Laboratory data

| formula | unit-cell volume [Å³], measured |
|---|---|
| Fe3O4 (magnetite, Fd-3m, Z = 8, natural mineral from schist) | 590.8 |
| Li4PbO4 (Cmcm, Z = 4, diffraction) | 395.6 |
| ZnS (cubic (c-ZnS), F-43m, 8 atoms per cell) | 158.4 |
| ReH10C4NO5 (Pca21, Z = 4, 100 K, diffraction) | 789.6 |
| CaTl3 (cubic, Pm-3m, Z = 1) | 110.2 |
| BaHI (PbFCl type, P4/nmm, 6 atoms per cell) | 182.2 |
| RbFe2Se3 (Cmcm, 24 atoms per cell, single crystal, single-crystal diffraction) | 620.9 |
| K3Mn2Cl7 (K3Mn2Cl7 type, tetragonal, I4/mmm, 24 atoms per cell, X-ray powder diffraction) | 640 |
| LaFeAsO (tetragonal ZrCuSiAs type, P4/nmm, Z = 2, 300 K, neutron powder diffraction) | 142.2 |
| MnH4C6Br2N2 (P21, 30 atoms per cell, 298 K, diffraction) | 459.7 |
| NH10PbC3O3I3 (C2, Z = 4, 293 K, diffraction) | 1317 |
| Ba4Ti2PtO10 (Cmce, Z = 4, diffraction) | 1007 |
| C16H11Cl4CsO6 (P-1, Z = 1, 200 K, diffraction) | 507.9 |
| Sb (A7, R-3m, 6 atoms per cell, hexagonal axes) | 180 |
| BaVZnP2O9 (Pbca, Z = 8, diffraction) | 1477 |
| BN (hexagonal, P63/mmc, Z = 2, 293 K) | 36.5 |
| CrPO4 (Cmcm, 24 atoms per cell) | 245.4 |
| BeF2 (P3121, 9 atoms per cell, 100 K, diffraction) | 100.9 |
| KCu4P3O12 (P-1, Z = 2, diffraction) | 474.1 |
| Mn (alpha, I-43m, 58 atoms per cell) | 703.5 |
| VN (NaCl type, Fm-3m, 8 atoms per cell, powder, 302 K, X-ray diffraction) | 70.7 |
| Nb3Cr3N (eta (filled Ti2Ni type), Fd-3m, Z = 16) | 1525 |
| BaNa2MgP2O8 (P-3, 14 atoms per cell, diffraction) | 170.4 |
| C4H7ClN (P-1, Z = 2, 100 K, diffraction) | 247.2 |
| NbTe4 (P4/mcc, Z = 2, diffraction) | 288.8 |
| LaP (cubic, Fm-3m, 8 atoms per cell) | 218.2 |
| PbGa2S4 (Fddd, Z = 32, single crystal, 300 K, single-crystal XRD) | 5143 |
| RbAu (Pm-3m, 2 atoms per cell, 293 K, diffraction) | 68.82 |
| SeO3 (P-421c, 32 atoms per cell, diffraction) | 490.3 |
| La2Ni5C3 (P4/mbm, Z = 2) | 279.6 |
| Rb3ScCl6 (Fm-3m, 40 atoms per cell, 293 K, diffraction) | 1221 |
| LiCl (NaCl structure, Fm-3m, Z = 4) | 136.1 |